{"compound": "chalcopyrite CuGaSe2", "space_group": "I-42d", "method": "r2SCAN with spin-orbit coupling", "band gap with spin-orbit coupling in r2SCAN [eV]": 0.54, "experiment": "band gap = 1.67 eV (chalcopyrite)"}
{"compound": "silver aluminum telluride", "space_group": "P-4m2, #115", "method": "r2SCAN with spin-orbit coupling", "band gap with spin-orbit coupling in r2SCAN [eV]": 0.93, "experiment": "AgAlTe2 (I-42d): band gap = 2.27 eV (300 K, room-temperature measurement quoted from Tell et al.)"}
{"compound": "orthorhombic silver aluminate", "method": "r2SCAN with spin-orbit coupling", "band gap with spin-orbit coupling in r2SCAN [eV]": 1.23, "experiment": "band gap = 2.95 eV (powder)"}
{"compound": "K2AgSb", "space_group": "R3m", "method": "r2SCAN with spin-orbit coupling", "band gap with spin-orbit coupling in r2SCAN [eV]": 0.22}
{"compound": "Nowotny–Juza lithium zinc arsenide", "method": "r2SCAN with spin-orbit coupling", "band gap with spin-orbit coupling in r2SCAN [eV]": 1.05, "experiment": "band gap = 1.51 eV"}
{"compound": "PdAgRb2Cl5", "space_group": "P4/mmm, #123", "method": "r2SCAN with spin-orbit coupling", "band gap with spin-orbit coupling in r2SCAN [eV]": 1.00}
{"compound": "PbSnO3", "space_group": "R3c", "method": "r2SCAN with spin-orbit coupling", "band gap with spin-orbit coupling in r2SCAN [eV]": 2.10, "experiment": "PbSnO3 (Fd-3m): band gap = 2.8 eV (powder, UV-vis diffuse reflectance)"}
{"compound": "indium(III) bromide", "space_group": "C2/m, #12", "method": "r2SCAN with spin-orbit coupling", "band gap with spin-orbit coupling in r2SCAN [eV]": 3.01}